LDA (VWN) run on Pt2Mo-type VNi2 (Immm), +3% uniaxial strain along [001] finished: DOS within ~0.2 eV of E_F = 0.869 states/eV per atom, mean Fermi velocity ⟨v_F⟩ = 3.342 10⁵ m/s
r2SCAN+rVV10 run on KBiO2 (No. 15), Sn-on-Bi substitution (SnBi), substituted fraction x = 1/8 finished: substitutional energy = 0.09 eV
DFT (r2SCAN) run on YMgPd2As2 (No. 194) finished: electric field gradient V_zz at As = 7.69 ×10²¹ V/m², quadrupole asymmetry parameter for arsenic = 0.00, magnitude of C_Q(As) = 57.8 MHz, highest NQR transition frequency for As = 28.9 MHz
TM run on Ta3W2Mo (No. 65), (100) biaxial strain, ε = +1% finished: DOS within ~0.4 eV of E_F = 0.785 states/eV per atom
r2SCAN+U run on Ba2MnO3 (No. 15) finished: single-crystal elastic constant C46 = -2.1 GPa
r2SCAN shifted to the HSE06 gap run on Li2PbCl4 (No. 122) finished: real part of the refractive index at 589 nm with the electric field perpendicular to c = 1.93, n_c(589 nm) = 1.88
r2SCAN+rVV10 run on Na3TlCe2Se6 (No. 12) finished: electric field gradient V_zz at Tl = 6.74 ×10²¹ V/m², quadrupole asymmetry parameter for thallium = 0.19
DFT (r2SCAN) run on SrSc4S6 (No. 63) finished: ΔE_f = -2.23 eV atom⁻¹
DFT (r2SCAN) run on Ba2Ag2In (No. 71) finished: shortest Ag–Ag bond length = 2.95 Å, closest Ag–In contact distance = 3.00 Å, closest Ba–Ag contact distance = 3.46 Å
r2SCAN+rVV10 run on Sr2Bi2S5 (P-3m1) finished: computed energy band gap = 1.40 eV
DFT (r2SCAN) run on Rh2Te3 (No. 167) finished: electronic density of states N(E_F) with SO coupling = 0.34 per eV per atom
DFT (r2SCAN) run on Li2Mg2Hf3N6 (P3m1), neutral N vacancy, N-rich finished: defect formation energy = 2.03 eV
DFT (r2SCAN) run on half-Heusler HfRuSb finished: CIELAB lightness L* = 61, a* coordinate in CIELAB color space = 13, b* (CIELAB color) = -22, metric chroma C*_ab = 26
r2SCAN+rVV10 run on Tl5Mg3Br12 (No. 189) finished: CIELAB lightness L* = 41, a* coordinate in CIELAB color space = -2, b* (CIELAB color) = -4, metric chroma C*_ab = 5
r2SCAN+rVV10 run on B1 BaO finished: shear modulus of elasticity = 38.2 GPa, modulus of elasticity in tension = 98.7 GPa, Poisson's ratio σ = 0.29, D_calc = 6.06 g cm⁻³, bulk modulus (K) = 79.2 GPa, universal anisotropy index A^U = 0.13 [measured: shear modulus 36 GPa (cubic, single crystal, 298 K, Hill average from single-crystal moduli), Poisson's ratio 0.256 (rock salt, single crystal, 298 K, Hill average from single-crystal constants, ultrasonic pulse), density 5.992 g/cm³ (cubic, single crystal, 298 K), bulk modulus 74.06 GPa (298 K, isothermal)]
DFT (r2SCAN) run on Bi2WO6 (Aea2) (remark: without LO-TO splitting) finished: highest phonon wavenumber at q = 0 (without LO–TO splitting) = 989 cm-1 [measured: Bi2WO6 (orthorhombic Aurivillius, Pca21): highest zone-centre phonon 816 cm⁻¹ (powder, 300 K, Raman)]
r2SCAN shifted to the HSE06 gap run on Tl5NpO6 (No. 12) finished: n(0) = 2.44, clamped-ion dielectric permittivity ε(∞) = 5.95, index of refraction at 589 nm = 2.60, double refraction at long wavelengths = 0.075, Δn(589 nm) = 0.102, direct absorption onset at α = 1 μm⁻¹ = 2.59 eV
DFT (LDA) run on Nb5Se3S (No. 8) finished: DOS within ~0.2 eV of E_F = 0.552 states/eV per atom
hybrid DFT (HSE06) run on MgLa2Y (No. 99), (001) biaxial strain, ε = -0.8% finished: lowest optical-branch frequency at the BZ center (negative for an imaginary mode) = 64.88 cm-1
DFT (r2SCAN) run on TbB3O6 (No. 15) finished: ε_s = 8.8
r2SCAN with HSE06 band edges run on Na6MgS4 (P63mc), Na on Mg's site finished: (0/-) charge transition level above the VBM = 1.13 eV, (0/-) charge transition level below the CBM = 2.43 eV
hybrid DFT (HSE06) run on Na6AlF12 (No. 148) finished: computed minimum direct band gap = 2.96 eV
SCAN+rVV10 run on Rb3CdH5 (No. 140), (001) biaxial strain, ε = +1.6% finished: computed E_g (direct) = 3.601 eV
DFT (r2SCAN) run on wurtz-stannite AgCd2GaS4 finished: electron polaron coupling constant α = 0.518, polaron binding energy for electrons = 18 meV, polaronic electron mass = 0.19 mₑ, valence-band Fröhlich constant = 1.34, stabilisation energy of the hole polaron = 48 meV, hole polaron effective mass = 1.3 mₑ